[measured] PtAs2 (pyrite, Pa-3, Z = 4): volume of the conventional unit cell = 208.5 Å³
[measured] CeHg2 (P6/mmm, 3 atoms per cell, diffraction): volume of the conventional unit cell = 74.88 Å³
[measured] W (bcc, Im-3m, 2 atoms per cell, hydrogen annealed at 1400 C): volume of the conventional unit cell = 31.7 Å³
[measured] Mg5Hg3 (D8_8 type, P63/mcm, Z = 2): volume of the conventional unit cell = 350.4 Å³
[measured] ScH3C3O6 (R-3c, hexagonal axes, Z = 6, 293 K, diffraction): volume of the conventional unit cell = 895.1 Å³
[measured] BSF7 (Pnma, 36 atoms per cell, diffraction): volume of the conventional unit cell = 495.7 Å³
[measured] Fe3Al (DO3, Fm-3m, 16 atoms per cell, given for 25-35 at.% Al): volume of the conventional unit cell = 193.1 Å³
[measured] Nb5Si3 (β (T1), I4/mcm, Z = 4): volume of the conventional unit cell = 515.9 Å³